DFT results

RhHf2N2 (I4/mmm) | r²SCAN | phonon-limited resistivity at 300 K: 16 μΩ cm
Zr3TiN4 (Pmm2) | PBEsol | phonon-limited resistivity at 300 K: 18 μΩ cm
strontium gold silicide (SrAu2Si2) (No. 139) | r²SCAN | phonon-limited resistivity at 300 K: 16 μΩ cm
Ta4CuGe (I422) | r²SCAN | phonon-limited resistivity at 300 K: 42 μΩ cm
Mg-Pd-Al compound Mg2Pd2Al (No. 71) | r²SCAN | phonon-limited resistivity at 300 K: 11 μΩ cm
YNi2B2C (No. 139) | r²SCAN | phonon-limited resistivity at 300 K: 34 μΩ cm; vs observed: resistivity 36 μΩ cm (single crystal, 300 K)
Mn-Rh-Bi compound MnRhBi3 (No. 65) | PBEsol | phonon-limited resistivity at 300 K: 96 μΩ cm
HfZrSiP (No. 160), on the lattice of HfZrAsP | r²SCAN (remark: doubtful) | phonon-limited resistivity at 300 K: 132 μΩ cm
Mg-Co-Ga compound Mg3Co2Ga7 (No. 15) | PBEsol | phonon-limited resistivity at 300 K: 39 μΩ cm
lanthanum rhodium silicide (LaRh6Si4) (No. 187) | PBEsol | phonon-limited resistivity at 300 K: 22 μΩ cm
Hf-Rh-Pt-In compound HfRhPtIn (No. 119) | r²SCAN | phonon-limited resistivity at 300 K: 30 μΩ cm
titanium carbide (Ti4C3) (No. 139) | r²SCAN | phonon-limited resistivity at 300 K: 34 μΩ cm
Y-Zn-Al compound Y2ZnAl3 (No. 156) | r²SCAN | phonon-limited resistivity at 300 K: 48 μΩ cm
YScGe (P4/nmm) | r²SCAN | phonon-limited resistivity at 300 K: 74 μΩ cm
zirconium copper boride (Zr2CuB2) (No. 65) | r²SCAN | phonon-limited resistivity at 300 K: 27 μΩ cm
Nb4AuSiC2 (P-6m2) | PBEsol | phonon-limited resistivity at 300 K: 50 μΩ cm
zirconium niobium carbide (ZrNb2C2) (No. 166), on the lattice of TaNb2C2 | r²SCAN | phonon-limited resistivity at 300 K: 16 μΩ cm
Ba-Bi compound BaBi3 (No. 221) | PBEsol+SOC | phonon-limited resistivity at 300 K: 85 μΩ cm; vs observed: BaBi3 (P4/mmm): resistivity 160 μΩ cm (single crystal, 295 K, four-probe dc)
lanthanum magnesium silicide (LaMgSi2) (No. 141) | r²SCAN | phonon-limited resistivity at 300 K: 28 μΩ cm